DFT results

r2SCAN+rVV10 predicts that Y4CI5 (space group C2/m, #12) (remark: metallic, and in good metals electrons carry most of the heat) has a Pugh's ductility index (B/G) of 1.37, a longitudinal speed of sound of 3.38 km/s, a v_t of 2.06 km/s, a mean sound velocity v_m of 2.27 km/s, a Debye temperature of 217 K and an amorphous limit of the lattice thermal conductivity of 0.43 W/(m K). r2SCAN+rVV10 with HSE06 band edges predicts that a H interstitial defect in ordered Mg0.75Zn0.25Se (space group P-43m, #215) (growth conditions most conducive to defect formation) has a defect formation energy of the +1 charge state for E_F at the valence band edge of 0.21 eV and a defect formation energy of the -1 charge state for E_F at the valence band edge of 3.96 eV. DFT-r2SCAN gives In4Rh4Ba3 (space group I-43m, #217) a formation energy of -0.5 eV/atom. DFT-r2SCAN gives SnIn11 (space group P6/mmm, #191) a 400–700 nm absorption cross section per volume of a sphere in water in the small-particle limit of 3.2 μm²/μm³ and a 700–1350 nm absorption cross section per volume of a sphere in water in the small-particle limit of 0.92 μm²/μm³. r2SCAN + spin-orbit coupling gives electrons in Mg3Ta2O8 (space group C2/c) (remark: The electrons are so heavy that they may hop rather than move in bands, which the calculation assumes) a Seebeck coefficient at 600 K and a carrier concentration of 1e+18 cm⁻³ of -823 μV/K, a Seebeck coefficient at 600 K and a carrier concentration of 1e+19 cm⁻³ of -624 μV/K, a Seebeck coefficient at 600 K and a carrier concentration of 1e+20 cm⁻³ of -426 μV/K and a Seebeck coefficient at 600 K and a carrier concentration of 1e+21 cm⁻³ of -228 μV/K. r2SCAN+rVV10 shifted to the HSE06 gap predicts that SnCu2SrSe4 (space group I222, #23) has a computed absorption onset energy minus bandgap of 0.63 eV, a lowest photon energy with direct absorption coefficient α_dir ≥ 10 μm⁻¹ of 2.34 eV, a direct-transition absorption coefficient α(589 nm) of 3.4 per μm and a η_max of an ideal 0.5 μm thick solar cell (direct transitions only) of 20.8 %. DFT-r2SCAN predicts that ScVP (space group P4/nmm) has an electric field gradient V_zz at Sc of -1.63 ×10²¹ V/m², an EFG asymmetry parameter η at the Sc site of 0.00, a modulus of the scandium nuclear quadrupole coupling e²Qq/h of 8.66 MHz, a maximum scandium nuclear quadrupole resonance (NQR) frequency of 1.86 MHz, an electric field gradient V_zz at V of 1.55 ×10²¹ V/m² and an EFG asymmetry parameter η at the V site of 0.00. DFT-HSE06 predicts that O incorporated on the P sublattice in In5Ba2P5 (space group Pnma, #62) (on the 4c site with fractional coordinates (0.38, 0.25, 0.51)) has an ε(+1/-1) − E_v of 0.45 eV and an E_c − ε(+1/-1) of 0.40 eV. r2SCAN-L gives W3V2Ta (space group P4/mmm, #123) an average DOS within approximately ±0.2 eV of the Fermi level of 0.836 states/eV per atom. MN15 gives rhombohedral KNbO3 (space group R3m) a volume of 13 Å^3/atom. When KNbO3 (P4mm) is measured, the volume is 12.98 Å³/atom (diffraction). DFT-PBEsol predicts that SnAu2Ti (space group P4/mmm, #123) has a minimum optical phonon frequency ω_min at the Γ point (imaginary modes negative) of 38.97 cm^-1, a phonon-limited in-plane resistivity ρ_ab at 300 K of 34.54 μΩ-cm, a c-axis ρ_e-ph at 300 K of 23.53 μΩ-cm, an electron-phonon interaction constant lambda of 0.417 and a 300 K electron mean free path of 4.352 nm. derived from diffusion Monte Carlo on cohesion (with LDA's fixed nodes) and from the RPA on formation and cohesion (on r2SCAN's orbitals) predicts that BeO (space group P42/mnm, #136) has a RPA underestimation of the cohesive energy of 0.20 eV/atom. DFT-r2SCAN predicts that PdRhFe (space group I4mm, #107) has an electric field gradient V_zz at Fe of -0.48 ×10²¹ V/m², an EFG asymmetry parameter η at the Fe site of 0.00, an electric field gradient V_zz at Rh of 1.62 ×10²¹ V/m², an EFG asymmetry parameter η at the Rh site of 0.00, an electric field gradient V_zz at Pd of 0.44 ×10²¹ V/m² and an EFG asymmetry parameter η at the Pd site of 0.00. PBEsol+DMFT gives Zr2CoNi (space group P21/m) (at 12 GPa) a largest local d moment surviving at long times in the paramagnet of 0.061 μB, a maximum instantaneous local moment of a d shell of 1.408 μB and a quasiparticle mass enhancement factor m*/m_b of 1.089. DFT-HSE06 predicts that wolframite InTaO4 (space group P2/c) has a computed direct band gap of 5.50 eV. r2SCAN+DMFT at 600 K with a fixed double counting, paramagnetic gives L10 CuNi (space group P4/mmm, #123) a paramagnetic DMFT band gap of 0.0 eV, a max. local √⟨m_z²⟩ (DMFT) of 0.95 μB and a largest long-lived local moment of the paramagnet along a single axis from dynamical mean-field theory of 0.19 μB. DFT-r2SCAN predicts that ZnCuLaP2 (space group P3m1, #156) has a CBM effective mass of 0.36 m0. r2SCAN+rVV10 gives MoB (001) on an Au (110) substrate, lattice match 3 an interface separation energy of 2.60 J m-2, a smallest cross-interface atomic separation of 2.11 angstrom and a contact potential difference of -0.369 eV. DFT-PBEsol gives Zn4KSb3 (space group P4/mmm, #123) a minimum optical phonon frequency ω_min at the Γ point (imaginary modes negative) of -47.70 cm^-1. r2SCAN + spin-orbit coupling predicts that C21H15FO2 (space group P21, #4) has a spin-orbit-induced spin splitting in the valence band of 1 meV and a spin splitting Δ_CB of 0.00 meV. DFT-PBEsol gives GaAg2BaSe4 (space group I-42m, #121) a volume of 25 Å^3/atom. DFT-r2SCAN gives NaH3Co2Mo2O10 (space group C2/m) a max. atomic spin moment m_s of 2.634 μB. r2SCAN+rVV10 gives VP2S6 (space group R3, #146) (remark: doubtful: it includes the strain energy of another functional's geometry) a formation energy of -0.6 eV/atom. DFT-PBEsol predicts that Cd2RuTi3 (space group P4/mmm, #123) has a minimum optical phonon frequency ω_min at the Γ point (imaginary modes negative) of 78.96 cm^-1.